Calculated properties

r²SCAN run on Fe8ZrSc3 (space group #160) finished: nearest-neighbour spacing d(Fe–Fe) = 2.49 Å, shortest Sc–Fe bond length = 2.91 Å, shortest Zr–Fe bond length = 2.92 Å
r2SCAN+rVV10 run on I4/mmm Ca2ZnN2(001) on R-3c GaF3(01-12) finished: separation work = 0.791 J m⁻², shortest film–substrate distance = 2.23 Å, interface dipole potential = -3.77 eV
r²SCAN run on SnTaV3O12 (space group R3c) finished: position of the strongest Raman peak = 768 cm-1, strongest Raman peak area as % of total spectral area = 10, Raman efficiency of the strongest peak = 120 ×10⁻⁹ per cm per sr, combined scattering efficiency of all Raman-active modes = 1200 ×10⁻⁹ per cm per sr, average ion-clamped dielectric constant = 3.74
HSE run on tetragonal TiSrO3 finished: computed band gap = 3.39 eV [observed: band gap = 3.25 eV (perovskite, single crystal, 8 K, time-gated photoluminescence)]
SevenNet-0 (machine-learned potential) run on CsPdCl3 (space group C2/m), on the lattice of CsPdBr3 (remark: doubtful: it relaxed to a cell whose proportions differ from the given one's by over 8%) finished: lowest zone-center optical phonon frequency (negative if imaginary) = -35.88 cm-1
r²SCAN run on stannite-type ZnCu2GeS4, uniaxially strained by +2.4% along [001], zero transverse strain finished: lowest zone-center optical phonon frequency (negative if imaginary) = 83.56 cm-1
r²SCAN run on Ga38Co39Zr3 (space group #83) (remark: the magnetic order is undecided) finished: net magnetic moment μ = 0.08 μB/atom
r2SCAN+rVV10 shifted to the HSE06 gap run on C7H6FNO4 (space group #15) finished: refractive index at 589 nm normal to the ab plane = 1.43, refractive index n_a at 589 nm = 1.82, refractive index n along [010] at λ = 589 nm = 1.85
r²SCAN run on Am6ZnSi2S14 (space group #143) finished: shortest Si–S bond length = 2.08 Å, shortest Zn–S bond length = 2.52 Å, shortest Am–S bond length = 2.78 Å
r2SCAN+U run on TaTiCrO6 (space group #163) finished: O 2p electron count per atom (filled states) = 4.9, DOS-weighted average of E − E_VBM over occupied O 2p states = -3.07 eV
r2SCAN+rVV10 run on Sr3Bi2Se6 (space group R-3m) finished: bulk modulus B = 38.1 GPa
r²SCAN run on NbBaAsO6 (space group #149) finished: stiffness matrix element C11 = 223 GPa, stiffness matrix element C12 = 118 GPa, stiffness matrix element C13 = 54.7 GPa, stiffness matrix element C33 = 117 GPa, stiffness matrix element C44 = 35.6 GPa, stiffness matrix element C15 = 19.1 GPa